potassium fluoride (KF$_3$) (space group R$\bar{3}$m, #166), temperature: 300 by PET-OMAD, anharmonic (SCPH) (on a structure that the potential relaxed and DFT didn't) => lowest static mode wavenumber in the superlattice at 300 K from SCPH using a machine-learned force field -18 cm^-1, static ω of the softest cell-doubling phonon (T = 300 K, SCPH, ML potential) -18 cm^-1, static-limit frequency of the softest q = 0 optical phonon (if polar) at 300 K from SCPH with a machine-learned force field 62 cm^-1, anharmonicity measure σ^A at 300 K (SCPH, MLIP) 0.41
NiSnO$_2$Cl$_2$ (space group Pmm2, #25) by LDA => frequency of the lowest Γ-point optical mode (negative values denote imaginary frequencies) 98.27 cm^-1
intermetallic CoPtNiAl$_3$ (space group P4mm, #99) by r2SCAN => near-Fermi-level density of states (DOS, window half-width ≈ 0.2 eV) 0.433 states/eV per atom
Heusler Ni$_2$NbGa by r2SCAN => ρ$_{calc}$ 8.90 g cm⁻³, formation energy with respect to competing phases -2 meV atom⁻¹, cohesive energy per atom 5.00 eV per atom, electronic density of states at the Fermi level N(E$_F$) 0.52 per eV per atom
alpha-CaCr$_2$O$_4$ by r2SCAN+U => computed direct gap E$_g$^dir 3.26 eV
cesium palladium telluride (Cs$_2$Pd$_3$Te$_4$) (space group Fmmm, #69) by r2SCAN+rVV10 => computed band gap 0.73 eV
Na2LiGdBr6 (space group R3) by r2SCAN+rVV10 => ρ$_{calc}$ 3.99 g cm⁻³, formation energy with respect to competing phases 23 meV atom⁻¹, cohesive energy per atom 3.60 eV per atom
HoAu3 (space group Pmmn) by r2SCAN => shear elastic modulus 32 GPa, modulus of elasticity in tension 87 GPa
mercury fluoride (HgF$_2$) (space group Pmm2, #25) by HSE06 => computed direct gap E$_g$^dir 1.92 eV
rubidium cadmium fluoride (RbCdF$_3$) (space group P6$_3$mc, #186) by r2SCAN => average volume per atom 19.5 Å^3/atom
lithium manganese oxide (Li$_5$Mn$_3$O$_8$) (space group F222, #22) by r2SCAN+U => ρ$_{calc}$ 4.06 g cm⁻³, formation energy with respect to competing phases 32 meV atom⁻¹, electronic density of states at the Fermi level N(E$_F$) 0.05 per eV per atom
titanium aluminum boride (Ti$_2$AlB$_2$) (space group P$\bar{6}$m2, #187) by r2SCAN => net spin moment 0.00 μB per atom
sodium copper selenide (NaCuSe) (space group P4/nmm, #129) by a learned potential, quasi-harmonic to first order, on a structure that the potential relaxed and DFT didn't => orientationally averaged coefficient of linear thermal expansion α at 300 K from a machine-learned interatomic potential 29.8 ppm/°C, Grüneisen γ (300 K, ML potential) 1.90, MLIP-predicted isochoric thermal pressure coefficient at 300 K 4.08 MPa/K, a-axis CTE at 300 K (MLIP) 34.6 ppm/°C, linear thermal expansion coefficient along the b axis at 300 K from a machine-learned potential 34.6 ppm/°C, thermal expansion coefficient along the c axis at 300 K from a machine-learned potential 20.1 ppm/°C
platinum selenide (PtSe$_2$), isolated sheet, two monolayers stacked with a 180° twist, selenium above deeper-lying selenium by HSE06 => computed E$_g$^dir 1.607 eV
Co(OH)$_2$ (space group Fdd2, #43) by r2SCAN => ρ$_{calc}$ 3.39 g cm⁻³, cohesive energy per atom 4.05 eV per atom; vs lab value: Co(OH)2 (β, C6 type, P-3m1): density = 3.81 g/cm³
perovskite KMgF$_3$ by r2SCAN => ρ$_{calc}$ 3.19 g cm⁻³, formation energy with respect to competing phases -24 meV atom⁻¹, cohesive energy per atom 4.61 eV per atom; vs lab value: density = 3.2 g/cm³
La2SbTe (space group P4/mmm), (001) surface by r2SCAN+rVV10 => γ$_{surf}$ 0.65 J m⁻²
NiFeVO4 (space group Imma) by r2SCAN+U => ρ$_{calc}$ 5.22 g cm⁻³, formation energy with respect to competing phases -18 meV atom⁻¹
magnesium silicide (Mg$_2$Si) (space group Fm$\bar{3}$m, #225), uniaxially strained by +0.8% along [111] by PBE => average volume per atom 21.9 Å^3/atom; vs lab value: unstrained Mg2Si (Fm-3m): volume = 21.34 Å³/atom (diffraction)
hexagonal La$_2$O$_2$S by PBEsol => average volume per atom 19.3 Å^3/atom; vs lab value: volume = 19.70 Å³/atom (diffraction)
intermetallic Ru$_3$Ag (space group P4/mmm, #123) by LDA (remark: doubtful) => mean carrier speed at the Fermi energy 3.803 10⁵ m/s
tin sulfide (SnS) (space group I4$_1$/amd, #141) by r2SCAN => ion-clamped dielectric constant 16.64; vs lab value: SnS (Pnma): electronic permittivity = 19 (single crystal, along b, 300 K, oscillator fit to polarised far-infrared reflectivity)
intermetallic Pd$_2$In$_3$ (space group P$\bar{3}$m1, #164) by MACE-MPA-0 (machine-learned potential) => average volume per atom 20.6 Å^3/atom
Li2CaN2 (space group I4/mmm) by r2SCAN => net spin moment 0.00 μB per atom